## CuGa₂LaPt (P4/nmm, #129)
DFT (r2SCAN) results
electrons per atom (filled shells, La 5d): 2.2
band centre from the Fermi level (filled shells, La 5d): -2.56 eV
electrons per atom (filled shells, La 4f): 0.2
band centre from the Fermi level (filled shells, La 4f): -1.93 eV
electrons per atom (filled shells, Pt 5d): 8.9
band centre from the Fermi level (filled shells, Pt 5d): -3.74 eV

## MoBr3 (Pmmn)
optB88-vdW results
lattice constant a: 6.072 Å
lattice constant b: 11.436 Å
lattice constant c: 6.612 Å
experiment: a = 6.077, b = 11.442, c = 6.605 Å (X-ray diffraction, on the paper's own axes)

## PtRhSi₂Zn₄ (P-6m2, #187)
DFT (r2SCAN) results
field gradient Vzz (Rh): 3.81 ×10²¹ V/m²
field gradient's asymmetry (Rh): 0.00

## CsHgGaF6 (P312)
HSE06+BSE results
binding energy of the lowest direct exciton: 2.066 eV
energy of the lowest bright exciton: 3.791 eV
refractive index at 589 nm with excitons: 1.569

## Na2ThAs2 (P-3m1)
LC-ωPBE results
remark: without LO-TO splitting
highest zone-center phonon: 206 cm⁻¹

## F₆Mn₂Pb (P-31m, #162), spins alternating (0001) planes
PBEsol0 results
calculated band gap: 5.25 eV

## O₆ScY₃ (Cmc2₁, #36), Ni-for-Sc substitution
r2SCAN with HSE06 band edges results
transition level above valence band (0/-1): 2.11 eV
transition level below conduction band (0/-1): 3.29 eV
transition level above valence band (-1/-2): 3.35 eV
transition level below conduction band (-1/-2): 2.04 eV
transition level above valence band (-2/-3): 4.83 eV
transition level below conduction band (-2/-3): 0.56 eV

## C₁₄H₁₁NO₂ (P-1, #2)
DFT (r2SCAN) results
r2SCAN gap without the coupling: 2.78 eV

## Al₅Co₂Zr₃ (P4/mbm, #127)
DFT (r2SCAN) results
elastic constant (C11): 244 GPa
elastic constant (C12): 76.4 GPa
elastic constant (C13): 84.4 GPa
elastic constant (C33): 248 GPa
elastic constant (C44): 111 GPa
elastic constant (C66): 72.8 GPa

## CsO₈P₂Sb (P-3, #147), Ge-for-Sb substitution
r2SCAN with HSE06 band edges results
remark: further charges may be stable
zero phonon line (electron capture at charge 0): 3.12 eV
relaxation energy (electron capture at charge 0): 1.33 eV
mean phonon energy (electron capture at charge 0): 84 meV
classical barrier to nonradiative capture (electron capture at charge 0): 0.60 eV
emission peak if radiative (electron capture at charge 0): 1.79 eV
emission width at 300 K (electron capture at charge 0): 0.82 eV

## BPd₅ (P2₁/c, #14)
DFT (r2SCAN) results
states at the Fermi level per eV per atom of its element (Pd 4d): 0.25
states at the Fermi level per eV per atom of its element (B 2p): 0.11

## Ag6TaVS8 (P-4m2), electrons
HSE06+SOC results
Seebeck coefficient at 300 K (doping 1e+18 per cm³): -714 μV/K
Seebeck coefficient at 300 K (doping 1e+19 per cm³): -515 μV/K
Seebeck coefficient at 300 K (doping 1e+20 per cm³): -319 μV/K
Seebeck coefficient at 300 K (doping 1e+21 per cm³): -123 μV/K

## Cl₂Hg₃O₂ (P2₁/c, #14)
r2SCAN+SOC results
remark: The undoped crystal's own electrons and holes change the coefficient by 10 μV/K or more up to 10¹⁹ per cm³ at 600 K and up to 10²⁰ at 900 K, and the second set's often at heavier doping and lower temperature too. Those values, of which some even have their sign reversed, hang on the gap, and on giving electrons and holes the same relaxation time. r2SCAN usually makes a gap too narrow. HSE06 gives these bands a gap of 1.29 eV
undoped conductivity over relaxation time (third, 300 K): 9.4e-05 ×10¹⁸ per Ω m s
undoped conductivity over relaxation time (third, 600 K): 0.047 ×10¹⁸ per Ω m s
undoped conductivity over relaxation time (third, 900 K): 0.47 ×10¹⁸ per Ω m s

## ordered Mg₀.₂₅Zn₀.₇₅Zr (P4/mmm, #123)
DFT (r2SCAN) results
remark: metallic, and in good metals electrons carry most of the heat
bulk over shear modulus: 2.23
longitudinal sound speed: 5.05 km/s
transverse sound speed: 2.67 km/s
mean sound speed: 2.99 km/s
Debye temperature: 333 K
minimum lattice thermal conductivity: 0.81 W/(m K)

## Ag₂CuRbS₂ (I4/mmm, #139)
MACE-MPA-0 (machine-learned potential) results
lowest optical phonon at the zone centre (negative if imaginary): -33.45 cm⁻¹

## Cs2Co2Mo3O12 (P212121)
r2SCAN+U results
hole mass (along b): 22 m_e

## wadeite-type K₂O₉Si₃Ti
hybrid DFT (HSE06) results
calculated band gap: 5.18 eV

## SrPd4CuSb2 (R-3m)
DFT (r2SCAN) results
plasma frequency: 4.61 eV
rms Fermi velocity: 5.36 ×10⁵ m/s
resistivity times mean free path: 13.4 ×10⁻¹⁶ Ω m²
lowest plasma frequency: 2.47 eV
highest plasma frequency: 5.37 eV
resistivity times mean free path along best axis: 10.4 ×10⁻¹⁶ Ω m²

## AlC₂Ta₄Zn (P-6m2, #187)
DFT (r2SCAN) results
absorption of a small sphere in water (400 to 700 nm): 14 μm²/μm³
absorption of a small sphere in water (700 to 1350 nm): 4.7 μm²/μm³

## BeCd₂O₃ (Cmc2₁, #36), O monovacancy, site 4a at 0 0.41 0.16
DD-RSH-CAM results
remark: further charges may be stable
transition level above valence band (+2/+1): 2.50 eV
transition level below conduction band (+2/+1): 0.60 eV
transition level above valence band (+1/0): 2.65 eV
transition level below conduction band (+1/0): 0.45 eV

## CFLaN₂ (Cmcm, #63), La 3d core electrons, reference: fcc lanthanum, in space group 225
DFT (r2SCAN) results
initial state part of the shift: -1.72 eV

## ClCs₂I₃Zn (Immm, #71)
DFT (r2SCAN) results
formation energy: -1.50 eV per atom

## C₂CuRb (P4₂/mmc, #131), n-type carriers
HSE06+SOC results
highest power factor over relaxation time (with a coefficient of at least 100 microvolt per K, 300 K): 3.1 ×10¹⁰ W/(m K² s)

## Al₂BInN₄ (P-42m, #111)
PET-OMAD-S (machine-learned potential) results
mean lattice thermal conductivity at 300 K: 47.45 W/(m K)
lattice thermal conductivity across the c axis at 300 K: 48.92 W/(m K)
lattice thermal conductivity along the c axis at 300 K: 44.49 W/(m K)
mean lattice thermal conductivity at 300 K with a single isotope of each element: 47.88 W/(m K)